## rock-salt calcium telluride
rev-vdW-DF2 results
G_Hill: 25.58 GPa
VRH Young's modulus: 63.05 GPa
C11: 91.56 GPa
C12: 13.08 GPa
C44: 19.09 GPa

## cubic magnesium silicide (Fm-3m)
DFT (PBE) results
G_Hill: 45.75 GPa
VRH Young's modulus: 107.3 GPa
C11: 116.9 GPa
C12: 23.53 GPa
C44: 45.13 GPa
Hill-averaged Poisson ratio: 0.173
expt.: shear modulus = 47.6 GPa (single crystal, isotropic average of measured single-crystal elastic constants), Young's modulus = 120 GPa (antifluorite), C11 = 121 GPa (300 K), C12 = 22 GPa (300 K), C44 = 46.4 GPa (sound velocities), Poisson's ratio = 0.18

## trigonal ScGaN2 (P3m1), on the lattice of ScInN2
PET-OMAD-S (machine-learned potential) results
G_Hill: 55.61 GPa
VRH Young's modulus: 135.5 GPa
C11: 158.8 GPa
C12: 40.95 GPa
C13: 44.81 GPa
C33: 144.1 GPa

## hexagonal HfNb3N4 (P-6m2)
PET-MAD-S 1.6 (machine-learned potential) results
G_Hill: 181.9 GPa
VRH Young's modulus: 438.4 GPa
C11: 497.9 GPa
C12: 163.2 GPa
C13: 82.98 GPa
C33: 574.5 GPa

## hexagonal WMo3Te8 (P-6m2)
rVV10 results
G_Hill: 27.05 GPa
VRH Young's modulus: 66.30 GPa
C11: 115.2 GPa
C12: 30.06 GPa
C13: 14.25 GPa

## tetragonal HfTiB2 (P4/mmm)
PET-OMat-S (machine-learned potential) results
G_Hill: 50.63 GPa
VRH Young's modulus: 138.7 GPa
C11: 248.8 GPa
C12: 211.1 GPa
C13: 75.51 GPa
C33: 380.0 GPa

## hexagonal-diamond germanium, at 1.5 GPa
PET-OMAD-S (machine-learned potential) results
G_Hill: 43.11 GPa
VRH Young's modulus: 108.6 GPa
C11: 137.3 GPa
C12: 49.34 GPa
C13: 38.78 GPa
C33: 149.4 GPa
expt.: Ge (Fd-3m) at ambient pressure: shear modulus = 52 GPa (300 K, sqrt(C44(C11-C12)/2) from single-crystal constants), Young's modulus = 128 GPa

## breithauptite (nickel antimonide) (P6_3/mmc)
PET-OMAD-S (machine-learned potential) results
G_Hill: 53.09 GPa
VRH Young's modulus: 137.8 GPa
C11: 174.6 GPa
C12: 74.87 GPa
C13: 87.90 GPa
C33: 173.8 GPa

## NaLiTa2O6 (R3)
MACE-MPA-0+D3(BJ) (machine-learned potential) results
G_Hill: 79.08 GPa
VRH Young's modulus: 195.8 GPa
C11: 229.9 GPa
C12: 56.83 GPa
C13: 80.00 GPa
C33: 227.2 GPa

## tetragonal InGa2AlAs4 (P-4m2)
PET-OMAD-S (machine-learned potential) results
G_Hill: 31.65 GPa
VRH Young's modulus: 81.09 GPa
C11: 110.7 GPa
C12: 26.40 GPa
C13: 47.84 GPa
C33: 90.11 GPa

## antifluorite sodium sulfide (Fm-3m), +1% biaxial strain in the (001) plane
DFT (PBEsol) results
G_Hill: 18.05 GPa
VRH Young's modulus: 44.57 GPa
elastic strain energy: 0.692 meV per atom
mean in-plane stress σ∥ (positive = tensile): 0.610 GPa
Hill-averaged Poisson ratio: 0.235

## cubic Ag3Sn (Pm-3m), on the lattice of Pt3Sn
PET-OMAD-S (machine-learned potential) results
G_Hill: 36.93 GPa
VRH Young's modulus: 103.8 GPa
C11: 221.9 GPa
C12: 165.3 GPa
C44: 44.12 GPa
Hill-averaged Poisson ratio: 0.406
expt.: unstrained Ag3Sn (Pmmn): Young's modulus = 99 GPa (296 K)

## trigonal YScAlN3 (P3m1)
PET-OMat-S+D3(BJ) (machine-learned potential) results
G_Hill: 119.9 GPa
VRH Young's modulus: 299.5 GPa
C11: 365.2 GPa
C12: 134.2 GPa
C13: 94.75 GPa
C33: 415.8 GPa

## trigonal Mg4GeSiO8 (P3m1)
SevenNet-l3i5 (machine-learned potential) results
G_Hill: 59.93 GPa
VRH Young's modulus: 152.5 GPa
C11: 163.5 GPa
C12: 75.30 GPa
C13: 60.71 GPa
C33: 314.8 GPa

## zinc-blende GaSb (F-43m), -1% biaxial strain in the (110) plane
DFT (PBEsol) results
G_Hill: 31.15 GPa
VRH Young's modulus: 78.69 GPa
elastic strain energy: 2.084 meV per atom
mean in-plane stress σ∥ (positive = tensile): -1.105 GPa
Hill-averaged Poisson ratio: 0.263
vL (polycrystal): 4.139 km s⁻¹
expt.: unstrained GaSb (F-43m): shear modulus = 34.2 GPa (isotropic average of measured elastic constants), Young's modulus = 85 GPa (polycrystal, 298 K), Poisson's ratio = 0.248 (isotropic average of measured elastic constants), longitudinal speed of sound = 4.3 km/s

## rhombohedral zinc silicon nitride (R-3m), -3% uniaxial strain along [1-100]
DFT (PBEsol) results
G_Hill: 130.9 GPa
VRH Young's modulus: 337.4 GPa
elastic strain energy: 13.89 meV per atom
axial stress under uniaxial loading (tensile positive): -16.11 GPa
Hill-averaged Poisson ratio: 0.289

## tetragonal GeSi3 (P-4m2)
DFT (PBEsol) results
G_Hill: 59.24 GPa
VRH Young's modulus: 145.0 GPa
C11: 174.7 GPa
C12: 30.89 GPa
C13: 57.71 GPa

## CoRuAl2 (P4/mmm)
DFT (PBEsol) results
G_Hill: 123.9 GPa
VRH Young's modulus: 309.6 GPa
frequency of the highest optical mode at Γ in the computed cell: 422.0 cm^-1
mixing energy relative to RuAl and CoAl in the Pm-3m structure: -3.227 meV per atom
Hill-averaged Poisson ratio: 0.250
vL (polycrystal): 7.177 km s⁻¹

## trigonal In3STe2 (P-3m1)
PET-OMAD-S (machine-learned potential) results
G_Hill: 17.13 GPa
VRH Young's modulus: 46.15 GPa
C11: 73.37 GPa
C12: 40.98 GPa
C13: 39.84 GPa
C33: 65.61 GPa

## trigonal AlBP2 (P3m1), -3% uniaxial strain along [1-100]
DFT (PBEsol) results
G_Hill: 68.77 GPa
VRH Young's modulus: 171.5 GPa
elastic strain energy: 8.399 meV per atom
axial stress under uniaxial loading (tensile positive): -5.423 GPa
Hill-averaged Poisson ratio: 0.247
vL (polycrystal): 8.741 km s⁻¹

## rock-salt RbBr (Fm-3m), at 3 GPa
PET-OMAD-S (machine-learned potential) results
G_Hill: 8.33 GPa
VRH Young's modulus: 22.77 GPa
C11: 70.00 GPa
C12: 7.40 GPa
C44: 1.88 GPa
Hill-averaged Poisson ratio: 0.366
expt.: RbBr (Fm-3m) at ambient pressure: Young's modulus = 17 GPa (polycrystal, 298 K), C44 = 3.9 GPa (single crystal, 298 K, adiabatic); RbBr (cubic, Fm-3m) at ambient pressure: C12 = 5 GPa (single crystal, 300 K); RbBr (rock salt, Fm-3m) at ambient pressure: shear modulus = 6.46 GPa (single crystal, 295 K, Hill average of single-crystal constants, ultrasonic pulse), Poisson's ratio = 0.301 (single crystal, 300 K, Hill average of measured single-crystal constants, ultrasonic pulse); RbBr (rock-salt, Fm-3m) at ambient pressure: C11 = 31.7 GPa (single crystal, 300 K)

## anatase-type tin dioxide (I4_1/amd)
PET-OMAD-S (machine-learned potential) results
G_Hill: 44.68 GPa
VRH Young's modulus: 122.0 GPa
C11: 286.8 GPa
C12: 72.43 GPa
C13: 113.8 GPa
C33: 195.1 GPa
expt.: SnO2 (P42/mnm): shear modulus = 98 GPa (polycrystal, 293 K), Young's modulus = 263 GPa (298 K)

## rock-salt CdS (Fm-3m)
DFT (PBEsol) results
G_Hill: 37.96 GPa
VRH Young's modulus: 98.98 GPa
C11: 143.8 GPa
C12: 54.19 GPa
C44: 33.96 GPa
Hill-averaged Poisson ratio: 0.304
expt.: CdS (P63mc): Poisson's ratio = 0.364 (isotropic average of measured elastic constants); CdS (hexagonal, P63mc): shear modulus = 15 GPa (293 K, polycrystal average from single-crystal data), Young's modulus = 42 GPa (293 K, polycrystal average from single-crystal data)

## trigonal InAuCuSb (P3m1)
PET-OMat-S (machine-learned potential) results
G_Hill: 22.39 GPa
VRH Young's modulus: 61.38 GPa
C11: 100.6 GPa
C12: 71.91 GPa
C13: 62.67 GPa
C33: 117.7 GPa

## cubic Sc3In
PET-OMAD-S (machine-learned potential) results
G_Hill: 39.78 GPa
VRH Young's modulus: 97.31 GPa
C11: 94.10 GPa
C12: 40.80 GPa
C44: 52.03 GPa
Hill-averaged Poisson ratio: 0.223

## antiperovskite Sc3InB (Pm-3m)
PET-OMAD-S (machine-learned potential) results
G_Hill: 47.11 GPa
VRH Young's modulus: 116.9 GPa
C11: 156.9 GPa
C12: 34.23 GPa
C44: 39.45 GPa
Hill-averaged Poisson ratio: 0.241

## tetragonal CdHgSe2 (P-4m2)
PET-OMAD-S (machine-learned potential) results
G_Hill: 14.48 GPa
VRH Young's modulus: 39.67 GPa
C11: 75.69 GPa
C12: 31.72 GPa
C13: 45.53 GPa
C33: 60.53 GPa

## orthorhombic lithium metasilicate (Cmc2_1)
DFT (PBEsol) results
G_Hill: 50.46 GPa
VRH Young's modulus: 124.9 GPa
Hill-averaged Poisson ratio: 0.238
vL (polycrystal): 7.608 km s⁻¹
transverse wave speed cT in a polycrystalline solid: 4.463 km s⁻¹

## tetragonal TiWN (P4/nmm)
PET-MAD-S 1.6 (machine-learned potential) results
G_Hill: 101.1 GPa
VRH Young's modulus: 262.7 GPa
C11: 378.7 GPa
C12: 238.8 GPa
C13: 148.1 GPa
C33: 237.6 GPa

## antifluorite potassium selenide
DFT (PBEsol) results
G_Hill: 8.74 GPa
VRH Young's modulus: 22.51 GPa
C11: 31.05 GPa
C12: 10.99 GPa
C44: 7.97 GPa

## tetragonal CuAgAl2S4 (I-4)
PET-OMAD-S (machine-learned potential) results
G_Hill: 24.53 GPa
VRH Young's modulus: 66.76 GPa
frequency of the highest optical mode at Γ in the computed cell: 442.0 cm^-1
mixing energy relative to CuAlS2 and AgAlS2 in the I-42d structure: 10.49 meV per atom
Hill-averaged Poisson ratio: 0.361
vL (polycrystal): 5.444 km s⁻¹

## rhombohedral YTlSe2 (R-3m)
DFT (PBEsol) results
G_Hill: 26.10 GPa
VRH Young's modulus: 65.58 GPa
C11: 78.88 GPa
C12: 22.53 GPa
C13: 30.89 GPa